DFT results

I-42d CuGaSe2(110) on F-43m TiPtSn(110)
functional: r2SCAN+rVV10 with HSE06 band edges
hole barrier from the film into the substrate: -0.30 eV
electron barrier from the substrate into the film: -0.14 eV

SrYPd2In4 (Amm2)
functional: r²SCAN
interband ε2 at 3 eV: 12
interband ε2 at 5 eV: 5.5

AlLiGe2Si5As2 (C2/m)
functional: r²SCAN
volumetric mass density: 3.33 g/cm^3
energy above the convex hull of competing phases: 38 meV/atom
cohesion energy: 4.02 eV per atom

Sr3BPO3 (P63/mmc)
functional: r²SCAN
V/N: 19.1 Å³ per atom
experiment: volume = 19.02 Å³/atom (diffraction)

Ru4ScDySi2C2 (Amm2)
functional: GGA-PBEsol
elastic shear modulus: 75 GPa
Young's modulus of elasticity: 201 GPa

Ti4CuAu3 (P4mm)
functional: r²SCAN
remark: metallic, and in good metals electrons carry most of the heat
B/G ratio: 2.29
speed of longitudinal sound waves: 4.74 km s⁻¹
transverse sound velocity: 2.49 km s⁻¹
average acoustic velocity: 2.79 km s⁻¹
θ_Debye: 328 K
κL,min: 0.84 W m⁻¹ K⁻¹

Cu3BaS3 (R-3)
functional: r²SCAN
resistivity × MFP, worst axis: 101 ×10⁻¹⁶ Ω m²

C2H9N4O4PS (P-1)
functional: r2SCAN+rVV10
conduction-band density-of-states effective mass: 8.5 m₀
effective density of states at the conduction band edge at 300 K: 6.3e+20 per cm³
gap to the next-higher conduction band: 0.16 eV
hole effective mass: 6.7 m₀
valence-band density-of-states effective mass: 6.4 m₀
effective density of states at the valence band edge at 300 K: 4e+20 per cm³

Ti9N7 (C2/m), (010) facet
functional: r²SCAN
surface energy σ: 1.61 J m-2

Al0.1875Ga0.8125As/In0.0625Al0.3125Ga0.625P on In0.375Ga0.625P(001)
functional: HSE06 + spin-orbit coupling
electron barrier from the first layer into the second layer: -0.136 eV
hole barrier from the first layer into the second layer: 0.488 eV
computed Eg(first layer): 1.58 eV
computed Eg(second layer): 1.93 eV

AuPd7Ge2 (I4/mmm)
functional: r²SCAN
bulk modulus K: 162 GPa

BaIn2Ga2 (I4/mmm)
functional: PET-MAD-S 1.6 (machine-learned potential)
lowest optical phonon frequency at Γ (imaginary shown as negative): 61.18 cm^-1